DFT results

Task: estimate the VASP (PBEsol) result for a crystal of BP grown at anion share 0.5 and a temperature of 1100 °C, with beryllium doping of 10^19.05 per cm³.
Answer: log10 of the holes per cm³ 18.97, acceptor level 0.0710 eV, log10 of the solubility per cm³ 19.55 and supersaturation -0.211 eV

Task: estimate the LDA result for tetragonal RuIr (P4/mmm).
Answer: volume 13.4 Å³ per atom

Task: estimate the PET-OMAD-S (machine-learned potential) result for hexagonal WC.
Answer: bulk modulus 369 GPa
In experiments on it, the bulk modulus is 397 GPa (powder, synchrotron XRD in a diamond anvil cell).

Q: What does r2SCAN give for γ-TiFeH2 (Cmmm)?
A: The density is 5.72 g/cm³, the energy above competing phases is 161 meV/atom, the cohesive energy is 3.75 eV/atom and the states at Fermi level is 0.39 per eV per atom.
As measured, TiFeH2 (phase not stated) has a density of 5.47 g/cm³.

Task: estimate the HSE06 result for monoclinic FePS (P21/c).
Answer: computed least direct gap 1.61 eV

Task: estimate the r2SCAN result for MgFe3As2 (P4mm).
Answer: density 6.25 g/cm³, energy above competing phases 93 meV/atom, cohesive energy 3.75 eV/atom and states at Fermi level 0.52 per eV per atom

Task: estimate the r2SCAN result for ZnSc2S4 thiospinel.
Answer: mean lattice thermal conductivity with one isotope of each element at 300 K by the Boltzmann equation in r2SCAN 9.11 W/(m K), share of the heat-carrying phonons' scattering that is by four-phonon collisions at 300 K by the Boltzmann equation in r2SCAN 6 % and share of the lattice thermal conductivity in r2SCAN at 300 K that is left in grains of 50 nm 37 %

Task: estimate the PBEsol result for SnCdSe2 (R-3m) (remark: without LO-TO splitting).
Answer: highest zone-center phonon 145 cm⁻¹

Q: What does r2SCAN+U give for orthorhombic CrVO4 (Cmmm)?
A: The largest atomic moment is 2.22 μB, the magnetisation is 0.60 T, the size of the spin polarisation at Fermi level is 100 % and the lead of parallel spins over the best other order is 17 meV per magnetic atom.
Experiment gives CrVO4 (Cmcm) an ordered moment of 2.1 μB (powder, for Cr, 4.2 K, low-resolution neutron diffraction).

Task: estimate the HSE06 result for cubic BaCaOsH6 (F-43m).
Answer: computed band gap 3.53 eV

Q: What does PBEsol give for trigonal CuIr (P-3m1) (on the lattice of RuIr)?
A: The phonon-limited resistivity at 300 K is 13.4 μΩ cm.

Q: What does HSE06 give for NaLuSe2 (R-3m)?
A: The computed least direct gap is 3.94 eV, the density is 5.95 g/cm³ and the energy above competing phases is -140 meV/atom.